Calculated properties

trigonal CaGaTeBr3 in P3m1, temperature: 300, doping: 19; r2SCAN's bands with HSE06's correction to the gap (with spin-orbit coupling); calculated Eg with SOC (negative values indicate band overlap) 2.44 eV
NaPa3O8 in C2/m; optB86b-vdW; volume per atom 13.1 Å^3/atom
tetragonal Ti2NiZnC2 in P4mm; DFT-r2SCAN; magnetization M 0.00 μB/atom
Cs3Mo2Br3Cl6 in R3m; r2SCAN+U+rVV10; highest magnetic moment on any atom 2.07 μ_B; Js 0.00 T; energy change from FM to the most stable non-FM ordering -30 meV per magnetic atom
ε-Ti2N in P42/mnm; WC; electronic density of states near the Fermi level (within about 0.2 eV) 0.492 states/eV per atom
tetragonal Zr3Cd in P4/mmm; DFT-r2SCAN; heat of formation -0.08 eV per atom
B2 SrCd; DFT-r2SCAN; volume per atom 33.0 Å^3/atom; vs measured: volume = 32.07 Å³/atom (diffraction)
orthorhombic Sr2ZnP2 in Pmmn; DFT-HSE06; heat of formation -1.04 eV per atom